DFT results

Formula  Symmetry  Method  Remark  Ratio of bulk modulus to shear modulus  Speed of longitudinal sound waves [km/s]  Transverse sound velocity [km/s]  Mean sound velocity vm [km/s]  θ_Debye [K]  κph,min [W m-1 K-1]  experimental value
Pd2Te3  R-3c, no. 167  r²SCAN+rVV10  metallic, and in good metals electrons carry most of the heat  4.79  3.65  1.47  1.67  171  0.43  -
Y2Ru2Si2C  C2/m  r2SCAN meta-GGA  metallic, and in good metals electrons carry most of the heat  1.78  6.17  3.50  3.89  453  1.1  -
LaRh2As2  P4/nmm, no. 129  r2SCAN meta-GGA  metallic, and in good metals electrons carry most of the heat  2.74  4.89  2.42  2.72  305  0.77  Debye temperature = 300 K (tetragonal CaBe2Ge2-type, single crystal, calorimetric, relaxation calorimetry)
Sr5CaTe6  C2/m, no. 12  r²SCAN+rVV10  -  1.57  3.81  2.24  2.48  223  0.42  -
YMn2PN  Cmcm, no. 63  r2SCAN meta-GGA  metallic, and in good metals electrons carry most of the heat  1.32  6.23  3.83  4.22  523  1.3  -
KBePO4  Pna2_1, no. 33  r2SCAN meta-GGA  -  1.57  6.49  3.81  4.23  542  1.5  -
Ba2CaSnS4  P2/m, no. 10  r²SCAN+rVV10  -  1.86  4.68  2.62  2.92  286  0.60  -
HfRhP  Pnma, no. 62  r2SCAN meta-GGA  metallic, and in good metals electrons carry most of the heat  2.01  5.62  3.07  3.43  414  1.1  -
CuZn3  Pmm2  r2SCAN meta-GGA  metallic, and in good metals electrons carry most of the heat  2.02  4.82  2.63  2.94  370  1.0  -
NiGa2O4  P4122  r²SCAN+U  -  2.28  7.39  3.89  4.35  599  1.8  -
CrPd5As  P4/mmm, no. 123  r2SCAN meta-GGA  metallic, and in good metals electrons carry most of the heat  2.73  4.87  2.42  2.71  323  0.87  -
tetragonal LiInO2  -  r2SCAN meta-GGA  -  1.76  5.70  3.24  3.60  483  1.4  -
Ta2NbW  Fm-3m, no. 225  r2SCAN meta-GGA  metallic, and in good metals electrons carry most of the heat  3.52  4.48  2.03  2.29  264  0.71  -
C12H12BiI3N2  P-1  r²SCAN+rVV10  -  2.13  2.59  1.39  1.55  190  0.51  -
AgSb2TeS3  R-3m  r²SCAN+rVV10  metallic, and in good metals electrons carry most of the heat  4.42  3.75  1.56  1.77  178  0.44  -
SrCa2  Immm  r2SCAN meta-GGA  metallic, and in good metals electrons carry most of the heat  1.96  3.65  2.01  2.24  184  0.33  -
SrCoAsO6  P312, no. 149  r²SCAN+U  -  2.14  6.30  3.38  3.78  486  1.4  -
Ca3WO6  R-3, no. 148  r2SCAN meta-GGA  -  2.25  6.28  3.32  3.71  460  1.2  -
Ca2Rh2ZnAl  Ibam  r2SCAN meta-GGA  metallic, and in good metals electrons carry most of the heat  2.38  4.29  2.22  2.49  273  0.66  -
Ca5Mg4In  P4/mmm  r2SCAN meta-GGA  metallic, and in good metals electrons carry most of the heat  1.62  4.83  2.81  3.11  296  0.59  -
ScZr3Pd4  I4/mmm, no. 139  r2SCAN meta-GGA  metallic, and in good metals electrons carry most of the heat  4.85  4.57  1.84  2.08  234  0.66  -
ZrRhSn  P-62c, no. 190  r2SCAN meta-GGA  metallic, and in good metals electrons carry most of the heat  2.27  5.19  2.73  3.05  341  0.83  -
NiPt2  I4/mmm  r2SCAN meta-GGA  metallic, and in good metals electrons carry most of the heat  2.53  4.59  2.33  2.62  324  0.89  -
Y2SiO4Se  Pbcm, no. 57  r2SCAN meta-GGA  -  1.77  6.32  3.59  3.99  492  1.3  -
Sr3Te4O11  P-1  r2SCAN meta-GGA  -  1.76  3.68  2.09  2.33  271  0.67  -
Mn2PdPt  I4/mmm, no. 139  r2SCAN meta-GGA  metallic, and in good metals electrons carry most of the heat  1.95  4.85  2.68  2.98  362  0.95  -
TlSb3F18  P-3  r²SCAN+rVV10  -  2.01  2.73  1.49  1.66  204  0.54  -
Hf2Rh3Pt3  Pmmm, no. 47  r2SCAN meta-GGA  metallic, and in good metals electrons carry most of the heat  1.91  5.01  2.78  3.10  371  0.95  -
Ni6PdPt  P4/mmm  r2SCAN meta-GGA  metallic, and in good metals electrons carry most of the heat  2.39  5.28  2.73  3.06  400  1.2  -
K3Tm(PO4)2  P21/m  r2SCAN meta-GGA  -  1.65  5.22  3.02  3.35  418  1.1  -
BaMnRuO6  P312  r²SCAN+U  -  3.09  5.30  2.52  2.83  348  0.98  -
Ba3NbO6  P1, no. 1  r2SCAN meta-GGA  -  2.86  4.63  2.26  2.54  291  0.76  -